Calculated properties

rhombohedral scandium trifluoride in R-3c, no. 167 (on the lattice of InF3) was studied in DFT (PBE), where its static dielectric constant equals 9. Within DFT (PBE), tetragonal calcium fluoroberyllate in I-42m, no. 121 is found to have a theoretical Eg of 7.5 eV. Within DFT (PBEsol), hcp zirconium (at 2 GPa) is found to have a density of electronic states g(E) within roughly 0.2 eV on either side of the Fermi level of 1.015 states/eV per atom, a Fermi-surface average of vF of 3.410 10⁵ m/s, an intraband plasma frequency ωp (isotropic average) of 4.271 eV, a bare in-plane plasma frequency ωp,ab of 4.082 eV, an intraband plasma frequency ωp (E ∥ c) of 4.626 eV and a product of resistivity and electron mean free path, averaged over directions of 11.94 10⁻¹⁶ Ω m². A 2D slab of chromium diselenide (two layers, turned 180°, Se over Se) was studied in DFT (LDA), where its density of electronic states g(E) within roughly 0.2 eV on either side of the Fermi level equals 0.841 states/eV per atom, its spin polarization P close to the Fermi level equals 85.53 % and its maximum local spin moment equals 2.288 Bohr magnetons. Within PET-OMAD-S (machine-learned potential), rock salt lead(II) selenide is found to have a V/N of 28 Å^3/atom. Experimentally, PbSe (Fm-3m) has a volume of 28.71 Å³/atom (diffraction). tetragonal Rb₂CrF₄ (rubidium chromium fluoride) in I4/mmm, no. 139 was studied in r2SCAN+U, where its theoretical min. direct gap equals 1.44 eV. Within r2SCAN+D4, monoclinic LiBr(ClO₂) in C2/m, no. 12 is found to have a lowest Γ-point optical vibrational wavenumber of 46 1/cm and a highest zone-centre vibrational frequency including the LO shift of 914 1/cm. Within DD-r2SCANH with spin-orbit coupling, LuYAl2O6 in Pmc21 is found to have a smallest vertical gap relative to the band gap Eg, both from DD-r2SCANH of 0.08 eV.